DFT results

When KHC3O2 (P21/c) is calculated with r2SCAN with spin–orbit coupling, the r²SCAN bandgap including SOC is 2.01 eV.
When ScCdRbSe3 (P21/m) is calculated with r2SCAN with spin–orbit coupling, the r²SCAN bandgap including SOC is 1.96 eV.
We ran r2SCAN with spin–orbit coupling on C14H18Cl2N6O6Pd (P-1) and found that its r²SCAN bandgap including SOC is 2.10 eV.
When Cs2KScBr6 (Fm-3m) is calculated with r2SCAN with spin–orbit coupling, the r²SCAN bandgap including SOC is 3.62 eV.
Experiment gives AgIn5Se8 (P-42m) a band gap of 1.1 eV (polycrystal, UV-vis absorption edge). We ran r2SCAN with spin–orbit coupling on AgIn5Se8 (P-42m) and found that its r²SCAN bandgap including SOC is 0.67 eV.
We ran r2SCAN with spin–orbit coupling on CdYLiCl6 (P-31c) and found that its r²SCAN bandgap including SOC is 4.88 eV.
We ran r2SCAN with spin–orbit coupling on ordered Mg0.75Hg0.25Cl2 (R-3m) and found that its r²SCAN bandgap including SOC is 2.89 eV.
When Pd3As2O8 (P-1) is calculated with r2SCAN with spin–orbit coupling, the r²SCAN bandgap including SOC is 0.97 eV.
When ThIn2Br6 (C2/c) is calculated with r2SCAN with spin–orbit coupling, the r²SCAN bandgap including SOC is 2.89 eV.
When ThKCsBr6 (P-31c) is calculated with r2SCAN with spin–orbit coupling, the r²SCAN bandgap including SOC is 4.42 eV.
We ran r2SCAN with spin–orbit coupling on Li2B12H12 (P21/c) and found that its r²SCAN bandgap including SOC is 6.10 eV.
We ran r2SCAN with spin–orbit coupling on C18H10O3S3 (P-1) and found that its r²SCAN bandgap including SOC is 1.25 eV.
We ran r2SCAN with spin–orbit coupling on MgZrN2 (R-3m) and found that its r²SCAN bandgap including SOC is 1.44 eV.
When V2Bi4O11 (Cm) is calculated with r2SCAN with spin–orbit coupling, the r²SCAN bandgap including SOC is 2.65 eV.
When GeTeSe (P1) is calculated with r2SCAN with spin–orbit coupling, the r²SCAN bandgap including SOC is 0.41 eV.